Crystal; Space group; System; Method; Remark; Result; measured
ReTiBiNaO6; R3, #146; -; HSE; -; volume 12.0 Å³ per atom; -
SrCuSe2O8; P-1, #2; -; r2SCAN+U; -; computed least direct gap 2.36 eV; -
ZnCdS2; Pmc2_1, #26; (1 1 0) surface plane, film 3.4 angstroms in thickness; MACE-MPA-0 (machine-learned potential); -; surface energy 0.24 J/m²; -
BiGaO2; P63/mmc; -; r²SCAN; -; net magnetic moment 0.00 μB per atom; -
Ta2Hg2O7; C2/c, #15; -; r²SCAN; -; computed least direct gap 1.75 eV; -
IrCa2SrO5; Immm, #71; -; r²SCAN; -; net magnetic moment 0.00 μB per atom; -
Nb3In; P4/mmm; -; HSE12s; -; volume 18.7 Å³ per atom; Nb3In (Pm-3n): volume = 18.64 Å³/atom (diffraction)
thiospinel Ti2CuS4; -; -; r²SCAN; -; "highest mode slope 7.1 cm-1/GPa; highest mode Gruneisen parameter 1.77; least Gruneisen parameter of modes from 50 cm-1 0.2; bulk modulus 100 GPa"; -
Ga2SrSe4; Cccm, #66; -; r²SCAN; -; "mean static permittivity 9.8; mean polar phonon 25 meV; mean phonon 18 meV"; -
Tl2U3O14Te2; P-1, #2; -; r²SCAN; -; formation energy -2.35 eV per atom; -
MnWTa2; Fm-3m, #225; (1 1 0) surface plane, film 6.6 angstroms in thickness; HISS; doubtful: it includes the strain energy of another functional's geometry; surface energy 2.14 J/m²; -
AlAg2Mg3Y3; P-62m, #189; -; r²SCAN; -; "reflectance (450 nm) 60 %; reflectance (550 nm) 63 %; reflectance (633 nm) 64 %; reflectance (650 nm) 64 %"; -
Au2ScSb; I4/mmm, #139; -; HISS; -; computed band gap 0.00 eV; -
KCrO2; R-3m; -; r2SCAN+U; -; "elastic constant (C11) 269 GPa; elastic constant (C12) 68.8 GPa; elastic constant (C13) 59.6 GPa; elastic constant (C33) 248 GPa; elastic constant (C44) 63.5 GPa; elastic constant (C14) 20.4 GPa"; -
Mn2Sb3O6Cl; P2/c, #13; -; r2SCAN+U+rVV10; -; mean electron effective mass 0.79 electron masses; -
SnAg2Y2; P4/mbm, #127; -; r²SCAN; -; "unscreened plasma energy of free electrons 3.89 eV; least unscreened plasma energy over polarisations 2.66 eV; lowest plasmon 11.84 eV; sunlight absorbed by an opaque piece 40 %; daylight through a 10 nm film 24 %; width of hyperbolic range 0.00 eV"; -
C12H16N4Na; C2/c; -; r2SCAN+rVV10 shifted to the HSE06 gap; -; "refractive index at long wavelengths 1.87; electronic permittivity 3.49; refractive index at 589 nm 2.11"; -
PbGeSi2O8; Immm, #71; -; r²SCAN; -; lowest optical phonon at the zone centre (negative if imaginary) 87.04 cm⁻¹; -
MgNi4Zn5; P4/mmm; -; r²SCAN; -; "field gradient Vzz (Mg) 0.41 ×10²¹ V/m²; field gradient's asymmetry (Mg) 0.00; quadrupole coupling size (Mg) 1.98 MHz; highest NQR line (Mg) 0.593 MHz"; -
MnLi2GeO4; Pmn2_1, #31; -; r2SCAN+U; -; "largest atomic moment 4.07 μB; magnetisation 0.00 T; lead of parallel spins over the best other order -4.1 meV per magnetic atom"; -
Pb2Au2LaCa; P-3m1, #164; -; MACE-MPA-0 (machine-learned potential); -; lowest optical phonon at the zone centre (negative if imaginary) -43.72 cm⁻¹; -
a-Te0.8Se0.15As0.05; -; -; r2SCAN+rVV10; "a learned potential made the glass; this method failed its lab check; its conductivities tend to be low"; Allen-Feldman thermal conductivity (600 K) 0.144 W/(m K); -
AlZnAuAg; F-43m, #216; -; r²SCAN; -; "electrons per atom (filled shells, Al 3p) 3.0; band centre from the Fermi level (filled shells, Al 3p) -4.27 eV"; -
orthorhombic perovskite TiBaO3; -; n-type carriers; HSE06 + SOC; -; "highest power factor over relaxation time (300 K) 16 ×10¹⁰ W/(m K² s); highest power factor over relaxation time (600 K) 45 ×10¹⁰ W/(m K² s); highest power factor over relaxation time (900 K) 76 ×10¹⁰ W/(m K² s)"; -